Simulation summary

La3Sb2Te (space group Immm) by r2SCAN+rVV10 → hyperbolic window width 0.00 eV, mean imaginary part of the interband dielectric function from 800 to 2500 nm 0.44
LaAgZnIn (space group F-43m) by MACE-MPA-0 (machine-learned potential) → min. optical phonon freq. at Γ (imag. as negative) 90.69 1/cm
Tl3S2 (space group Pm, no. 6) by r2SCAN+rVV10 → density ρ 7.72 g/cc, ΔE vs. competing phases 18 meV/atom, atomization energy per atom 2.99 eV atom⁻¹
rocksalt MgS (space group Fm-3m, no. 225) by PBE0 → C33 150 GPa, C44 58.3 GPa, C66 58.3 GPa
Ti4Ir5Zn (space group P4/mmm, no. 123) by DFT (r2SCAN) → mean atoms-in-molecules (AIM) basin volume for Ti 8.8 Å³, mean atoms-in-molecules (AIM) basin volume for Ir 20.2 Å³, mean atoms-in-molecules (AIM) basin volume for Zn 10.2 Å³
YTi2Nb (space group P4/mmm, no. 123) by DFT (r2SCAN) → niobium electric field gradient (V_zz) 7.22 ×10²¹ V/m², asymmetry parameter of the electric field gradient at Nb 0.00, abs(C_Q) for Nb 55.9 MHz, Nb NQR frequency ν_NQR (highest line) 9.31 MHz
In3AlP4 (space group P-43m) by hybrid DFT (HSE06) → calculated bandgap 2.08 eV; vs observed: In3AlP4 (alloy, P63mc): band gap = 2.05 eV (nanostructure, 300 K, cathodoluminescence)
HfPt2Ag (space group P4/mmm, no. 123) by rev-vdW-DF2 → DOS within ~0.2 eV of E_F 0.269 states/eV per atom, mean Fermi velocity ⟨v_F⟩ 7.460 10⁵ m/s
Ca6Pt5 (space group Immm) by DFT (r2SCAN) → optical reflectivity R at 450 nm 54 %, optical reflectivity R at 550 nm 65 %, optical reflectivity R at 633 nm 68 %, optical reflectivity R at 650 nm 69 %
SrCo(PO4)2 (space group C2/m, no. 12) by r2SCAN+U → net magnetic moment μ 0.00 μ_B/atom
RhSnAs (space group P2_1/c, no. 14) by DFT (r2SCAN) → rhodium electric field gradient (V_zz) -2.26 ×10²¹ V/m², asymmetry parameter of the electric field gradient at Rh 0.52, tin electric field gradient (V_zz) 14.5 ×10²¹ V/m², asymmetry parameter of the electric field gradient at Sn 0.14, arsenic electric field gradient (V_zz) -8.78 ×10²¹ V/m², asymmetry parameter of the electric field gradient at As 0.53
Mg7Ga4 (space group P-6m2, no. 187) by DFT (r2SCAN) → density ρ 3.39 g/cc, ΔE vs. competing phases 12 meV/atom, atomization energy per atom 2.27 eV atom⁻¹, Fermi-level density of states 0.28 per eV per atom
Fe6InSi (space group P4/mmm, no. 123) by DFT (PBEsol) → min. optical phonon freq. at Γ (imag. as negative) 96.91 1/cm
amorphous Si0.69Y0.31O1.342N0.335 by r2SCAN+rVV10 (remark: a learned potential made the glass) → density ρ 3.492 g/cc, elastic modulus (E) 111.468 GPa, mean cationic coordination number ⟨CN⟩ 4.722, average bond distance 1.934 Å, formation energy -2.841 eV atom⁻¹
CaCr3(P2O7)2 (space group P2_1/c, no. 14) by r2SCAN+U → calcium electric field gradient (V_zz) -4.91 ×10²¹ V/m², asymmetry parameter of the electric field gradient at Ca 0.33, abs(C_Q) for Ca 4.84 MHz, Ca NQR frequency ν_NQR (highest line) 1.03 MHz
BaFe2Sb2 (space group I4/mmm), (102) surface by DFT (r2SCAN) → E_surf 0.61 J/m²
BaSrPd4Sn4 (space group P-1, no. 2) by DFT (LDA) (remark: doubtful: it includes the strain energy of another functional's geometry) → formation energy from the elements -0.74 eV atom⁻¹
Al5As2PSe3 (space group Pmm2, no. 25) by DFT (r2SCAN) → energy above hull (E_hull) 6 meV/atom, atomization energy per atom 3.97 eV atom⁻¹, density ρ 3.54 g/cc
Cd2SnGeAs4 (space group I-42m), neutral Cu interstitial, 32-atom cell, from the pure elements by DFT (r2SCAN) → formation energy 0.93 eV
B1 MgO, +0.5% [111] uniaxial strain by rigid-ion Morse (force field) → V/N 9.6 A^3/atom; vs observed: unstrained MgO (Fm-3m): volume = 9.33 Å³/atom (diffraction)
PbTi2O5 (space group Pmmn) by r2SCAN + spin-orbit coupling → energy separation of the spin-split valence bands 0.00 meV, spin-splitting coefficient α_VB 0.00 eV Å, conduction-band spin splitting 0.00 meV, conduction-band spin-splitting coefficient α 0.00 eV Å
SrB2O4 (space group Pbcn, no. 60), nitrogen-on-oxygen substitution (NO), 8d site (0.21, 0.35, 0.15) by r2SCAN with HSE06 band edges → PL FWHM (300 K, electron capture, initial charge 0) 0.94 eV
Mn15Ni16Sn (space group Fm-3m, no. 225) by DFT (r2SCAN) → calculated bandgap 0.00 eV
IrNiO4 (space group P2/c), (001) surface, 10.0 Å film by HISS → max. atomic spin moment m_s 1.667 μ_B
MoP2S2 (space group P3m1, no. 156) by r2SCAN+rVV10 → K_0 45 GPa
AgNi(SO4)2 (space group P-1, no. 2), (10-2) slab, O-terminated, with O beneath, from the bulk band edges by hybrid DFT (HSE06) → surface electron affinity 7.22 eV
CaNiAgGe (space group P4/nmm, no. 129) by DFT (r2SCAN) → calcium electric field gradient (V_zz) -0.90 ×10²¹ V/m², asymmetry parameter of the electric field gradient at Ca 0.00, abs(C_Q) for Ca 0.885 MHz, Ca NQR frequency ν_NQR (highest line) 0.190 MHz, nickel electric field gradient (V_zz) 0.67 ×10²¹ V/m², asymmetry parameter of the electric field gradient at Ni 0.00
CaCdF4 (space group Pmmn), 2 + 2 superlattice by HSE06+BSE → E_b^exc of the direct-exciton ground state 1.238 eV, photon energy of the first optically allowed exciton resonance 5.498 eV, real part of the complex refractive index at 589 nm with excitonic effects 1.607
Sr2Mg3In (space group R-3m) by DFT (r2SCAN) → K_0 31 GPa
Sc5SiTe4 (space group I4/m, no. 87) by DFT (r2SCAN) → net magnetic moment μ 0.07 μ_B/atom
VCoB2 (space group Pnma, no. 62) by DFT (r2SCAN) → average net Bader charge per V atom 1.33 e, average net Bader charge per Co atom -0.16 e, average net Bader charge per B atom -0.59 e
amorphous Co60Al19Si7B14 by DFT (r2SCAN) (remark: a learned potential made the glass) → density ρ 6.85 g/cc